Computed values

GeSc2S2Te2 (space group Imm2) by PET-MAD-S 1.6 (machine-learned potential) -> average volume per atom 25.2 Å³/atom
lanthanum indate (LaInO3) (space group Imma) by DFT-r2SCAN -> average volume per atom 14.1 Å³/atom [experimental value: LaInO3 (Pnma): volume 13.97 Å³/atom (295 K, diffraction)]
Fe6InGaB (space group P-6) by DFT-r2SCAN -> average volume per atom 12.5 Å³/atom
Ti4CoCu3 (space group I4mm) by PET-OMat-S (machine-learned potential) -> average volume per atom 14.1 Å³/atom
MgB2SeS3 (space group Cm), (100) in-plane biaxial strain of +2.25% by DFT (LDA) -> average volume per atom 17.5 Å³/atom
Y4IrTe2S (space group P2/m) by r²SCAN+rVV10 -> average volume per atom 26.0 Å³/atom
Ga4AlN2As3 (space group R3m), (0001) in-plane biaxial strain of -0.5% by DFT-PBEsol -> average volume per atom 17.7 Å³/atom
Co2Al3 (space group P-3m1), +2% biaxial strain in the (11-20) plane by MACE-MPA-0 (machine-learned potential) -> average volume per atom 14.0 Å³/atom
C18H8F2S2 (space group P21/c) by r²SCAN+rVV10 -> average volume per atom 10.6 Å³/atom
CsMnFeF6 (space group Imma) by r²SCAN+U -> average volume per atom 16.6 Å³/atom
Ti4O5 (space group I4/m), (001) in-plane biaxial strain of -2% by SevenNet-0 (machine-learned potential) -> average volume per atom 10.0 Å³/atom
SixTc1−xC (x = 0.867) (space group F-43m), disordered solid solution by DFT-r2SCAN -> average volume per atom 10.7 Å³/atom
Rh3Zn2In (space group P4/mmm) by MS0 (remark: doubtful: the cell isn't fully relaxed) -> average volume per atom 14.2 Å³/atom
PoS2 (space group P-3m1) by HSE06+D3 -> average volume per atom 24.5 Å³/atom
SrNiRuGe2 (space group F222) by DFT-r2SCAN -> average volume per atom 18.6 Å³/atom
Al4Zr2C5 (space group R-3m), +0.75% biaxial strain in the (10-10) plane by DFT-r2SCAN -> average volume per atom 12.1 Å³/atom [experimental value: unstrained Al4Zr2C5 (R3m): volume 11.86 Å³/atom (diffraction)]
In2MoO6 (space group P42/mnm) by DFT-HSE06 -> average volume per atom 12.2 Å³/atom
Ir2GaB (space group Cmcm) by DFT-r2SCAN -> average volume per atom 12.4 Å³/atom
calcium magnesium silicide (CaMgSi) (space group Pnma) by LAK -> average volume per atom 22.6 Å³/atom [experimental value: volume 22.93 Å³/atom (296 K, diffraction)]
Sr4NiRuO8 (space group Cmmm) by r²SCAN+U -> average volume per atom 13.4 Å³/atom
Mg2SiO4 (space group Cmc21), +2.4% biaxial strain in the (001) plane by DFT-PBEsol -> average volume per atom 9.0 Å³/atom [experimental value: unstrained Mg2SiO4 (Pnma): volume 10.34 Å³/atom (296 K, diffraction)]
ZrPd8Ga2 (space group C2/m) by DFT-r2SCAN -> average volume per atom 15.3 Å³/atom
W2TiTa2C5 (space group R3m) by rMS-RPBEl -> average volume per atom 10.6 Å³/atom
TlTeS (space group P1), +1.5% biaxial strain in the (001) plane by MACE-MPA-0 (machine-learned potential) -> average volume per atom 33.7 Å³/atom